Simulation summary

According to r2SCAN+U, Ba1 F2 Fe2 O7 P2 (Pmmn, orthorhombic) (at 300 K) has a lattice heat conductivity of 2.0 W/m-K, a phonon thermal conductivity of the isotopically pure crystal of 2.0 W/m-K, a phonon thermal conductivity for a grain size of 100 nm of 1.6 W/m-K, a thermal diffusivity α (lattice only) of 0.88 mm²/s, a heat capacity at constant volume (Cv) of 2.22 MJ/(m³ K) and a heat-capacity-weighted anharmonic phonon linewidth as a percentage of frequency of 5.0.

At the r2SCAN+U level, 8H hexagonal perovskite Ba2CrTaO6 (at 600 K) shows an a-axis lattice thermal conductivity of 3.1 W/m-K, a lattice thermal conductivity along [010] of 3.1 W/m-K and a phonon thermal conductivity parallel to c of 3.0 W/m-K.

According to r2SCAN meta-GGA, TiTe3O8 (Ia-3) (at 300 K) has a lattice heat conductivity of 1.3 W/m-K, a phonon thermal conductivity of the isotopically pure crystal of 1.4 W/m-K, a phonon thermal conductivity for a grain size of 100 nm of 1.2 W/m-K, a thermal diffusivity α (lattice only) of 0.57 mm²/s, a heat capacity at constant volume (Cv) of 2.28 MJ/(m³ K) and a heat-capacity-weighted anharmonic phonon linewidth as a percentage of frequency of 6.4.

According to r2SCAN meta-GGA, B2 Ta3 (P4/mbm, tetragonal) (at 600 K) (remark: metallic, and in good metals electrons carry most of the heat; by r2SCAN, their part is 79 W/(m K) at 300 K; the lattice part leaves out scattering by electrons, so may be too high) has an a-axis lattice thermal conductivity of 58 W/m-K, a lattice thermal conductivity along [010] of 58 W/m-K and a phonon thermal conductivity parallel to c of 81 W/m-K.

At the r2SCAN meta-GGA level, La2 N1 P1 (P2/c, monoclinic) (at 300 K) shows a lattice heat conductivity of 3.3 W/m-K, a phonon thermal conductivity of the isotopically pure crystal of 3.3 W/m-K, a phonon thermal conductivity for a grain size of 100 nm of 2.1 W/m-K, a thermal diffusivity α (lattice only) of 2.1 mm²/s, a heat capacity at constant volume (Cv) of 1.54 MJ/(m³ K) and a heat-capacity-weighted anharmonic phonon linewidth as a percentage of frequency of 2.3.

At the r2SCAN+rVV10 level, alpha-bismuth(III) selenide (at 300 K) shows an a-axis lattice thermal conductivity of 2.7 W/m-K, a lattice thermal conductivity along [010] of 2.7 W/m-K and a phonon thermal conductivity parallel to c of 0.83 W/m-K. When it is measured, the thermal conductivity is 1.63 W/(m K) (roughly, in the basal plane, the lattice's part, at room temperature, on a bulk sample) and the thermal conductivity is 2.4 W/(m K) (298 K).

According to r2SCAN meta-GGA, Sr4MgSi2N6 (Fddd) (at 600 K) has an a-axis lattice thermal conductivity of 3.6 W/m-K, a lattice thermal conductivity along [010] of 1.5 W/m-K and a phonon thermal conductivity parallel to c of 1.7 W/m-K.

At the r2SCAN+rVV10 level, Mg1 Sb2 Se4 (C2/m, monoclinic) (at 300 K) shows an a-axis lattice thermal conductivity of 1.6 W/m-K, a lattice thermal conductivity along [010] of 3.8 W/m-K and a phonon thermal conductivity parallel to c of 0.96 W/m-K.

According to r2SCAN meta-GGA, Al2 Bi1 La1 O6 (Imm2, orthorhombic) (at 600 K) has a lattice heat conductivity of 2.6 W/m-K, a phonon thermal conductivity of the isotopically pure crystal of 2.6 W/m-K, a phonon thermal conductivity for a grain size of 100 nm of 2.4 W/m-K, a thermal diffusivity α (lattice only) of 0.76 mm²/s, a heat capacity at constant volume (Cv) of 3.48 MJ/(m³ K) and a heat-capacity-weighted anharmonic phonon linewidth as a percentage of frequency of 7.9.

At the r2SCAN meta-GGA level, Cu1 Se2 Y1 (C2/m, monoclinic) (at 300 K) shows an a-axis lattice thermal conductivity of 2.3 W/m-K, a lattice thermal conductivity along [010] of 3.6 W/m-K and a phonon thermal conductivity parallel to c of 2.0 W/m-K.

At the r2SCAN meta-GGA level, Ce1 Ho3 S6 (P21/m, monoclinic) (at 300 K) shows an a-axis lattice thermal conductivity of 2.5 W/m-K, a lattice thermal conductivity along [010] of 4.3 W/m-K and a phonon thermal conductivity parallel to c of 3.3 W/m-K.

According to r2SCAN meta-GGA, delafossite AgRhO2 (R-3m, rhombohedral) (at 300 K) has a lattice heat conductivity of 61 W/m-K, a phonon thermal conductivity of the isotopically pure crystal of 62 W/m-K, a phonon thermal conductivity for a grain size of 100 nm of 31 W/m-K, a thermal diffusivity α (lattice only) of 24 mm²/s, a heat capacity at constant volume (Cv) of 2.51 MJ/(m³ K) and a heat-capacity-weighted anharmonic phonon linewidth as a percentage of frequency of 0.71.

At the r2SCAN meta-GGA level, Eu1 F1 Mn1 Sb1 (P4/nmm, tetragonal) (at 300 K) shows a lattice heat conductivity of 3.8 W/m-K, a phonon thermal conductivity of the isotopically pure crystal of 3.8 W/m-K, a phonon thermal conductivity for a grain size of 100 nm of 2.8 W/m-K, a thermal diffusivity α (lattice only) of 2.0 mm²/s, a heat capacity at constant volume (Cv) of 1.84 MJ/(m³ K) and a heat-capacity-weighted anharmonic phonon linewidth as a percentage of frequency of 1.5.

According to r2SCAN meta-GGA, zinc-blende indium nitride (at 300 K) has a lattice heat conductivity of 120 W/m-K, a phonon thermal conductivity of the isotopically pure crystal of 120 W/m-K, a phonon thermal conductivity for a grain size of 100 nm of 39 W/m-K, a thermal diffusivity α (lattice only) of 58 mm²/s, a heat capacity at constant volume (Cv) of 2.07 MJ/(m³ K) and a heat-capacity-weighted anharmonic phonon linewidth as a percentage of frequency of 0.21. Measurements on InN (P63mc) find a thermal conductivity of 1.2 W/(cm K).

According to r2SCAN meta-GGA, Al1 O6 Sc3 (Cmc21, orthorhombic) (at 600 K) has a lattice heat conductivity of 2.8 W/m-K, a phonon thermal conductivity of the isotopically pure crystal of 2.8 W/m-K, a phonon thermal conductivity for a grain size of 100 nm of 2.6 W/m-K, a thermal diffusivity α (lattice only) of 0.82 mm²/s, a heat capacity at constant volume (Cv) of 3.48 MJ/(m³ K) and a heat-capacity-weighted anharmonic phonon linewidth as a percentage of frequency of 5.1.

At the r2SCAN meta-GGA level, Y6TeO12 (R-3) (at 600 K) shows a lattice heat conductivity of 3.3 W/m-K, a phonon thermal conductivity of the isotopically pure crystal of 3.3 W/m-K, a phonon thermal conductivity for a grain size of 100 nm of 2.6 W/m-K, a thermal diffusivity α (lattice only) of 1.2 mm²/s, a heat capacity at constant volume (Cv) of 2.85 MJ/(m³ K) and a heat-capacity-weighted anharmonic phonon linewidth as a percentage of frequency of 3.6.

According to r2SCAN+rVV10, indium monosulfide (C2/m, monoclinic) (at 300 K) has a lattice heat conductivity of 5.6 W/m-K, a phonon thermal conductivity of the isotopically pure crystal of 5.7 W/m-K, a phonon thermal conductivity for a grain size of 100 nm of 3.5 W/m-K, a thermal diffusivity α (lattice only) of 3.4 mm²/s, a heat capacity at constant volume (Cv) of 1.64 MJ/(m³ K) and a heat-capacity-weighted anharmonic phonon linewidth as a percentage of frequency of 2.0.

At the r2SCAN+U level, Cr2 O5 Ti1 (Cmcm, orthorhombic) (at 600 K) shows a lattice heat conductivity of 13 W/m-K, a phonon thermal conductivity of the isotopically pure crystal of 13 W/m-K, a phonon thermal conductivity for a grain size of 100 nm of 8.2 W/m-K, a thermal diffusivity α (lattice only) of 3.9 mm²/s, a heat capacity at constant volume (Cv) of 3.41 MJ/(m³ K) and a heat-capacity-weighted anharmonic phonon linewidth as a percentage of frequency of 2.2.

At the r2SCAN meta-GGA level, magnesium fluorosilicate (R-3, rhombohedral) (at 600 K) shows an a-axis lattice thermal conductivity of 3.0 W/m-K, a lattice thermal conductivity along [010] of 3.0 W/m-K and a phonon thermal conductivity parallel to c of 3.9 W/m-K.

At the r2SCAN meta-GGA level, O9 P2 Sr2 Ti1 (Cc, monoclinic) (at 600 K) shows an a-axis lattice thermal conductivity of 1.8 W/m-K, a lattice thermal conductivity along [010] of 1.2 W/m-K and a phonon thermal conductivity parallel to c of 1.6 W/m-K.

At the r2SCAN+rVV10 level, Cu1 Rb2 S4 Ta1 (Fddd, orthorhombic) (at 300 K) shows an a-axis lattice thermal conductivity of 1.7 W/m-K, a lattice thermal conductivity along [010] of 0.68 W/m-K and a phonon thermal conductivity parallel to c of 0.45 W/m-K.

At the r2SCAN meta-GGA level, GdBi2O4I (P4/mmm) (at 600 K) shows an a-axis lattice thermal conductivity of 3.7 W/m-K, a lattice thermal conductivity along [010] of 3.7 W/m-K and a phonon thermal conductivity parallel to c of 0.72 W/m-K.

At the r2SCAN+rVV10 level, CaYAgTe3 (Pnma) (at 300 K) shows an a-axis lattice thermal conductivity of 1.0 W/m-K, a lattice thermal conductivity along [010] of 1.8 W/m-K and a phonon thermal conductivity parallel to c of 1.2 W/m-K.

According to r2SCAN meta-GGA, cadmium chromate (Cmcm, orthorhombic) (at 600 K) has a lattice heat conductivity of 1.8 W/m-K, a phonon thermal conductivity of the isotopically pure crystal of 1.8 W/m-K, a phonon thermal conductivity for a grain size of 100 nm of 1.6 W/m-K, a thermal diffusivity α (lattice only) of 0.71 mm²/s, a heat capacity at constant volume (Cv) of 2.61 MJ/(m³ K) and a heat-capacity-weighted anharmonic phonon linewidth as a percentage of frequency of 7.5.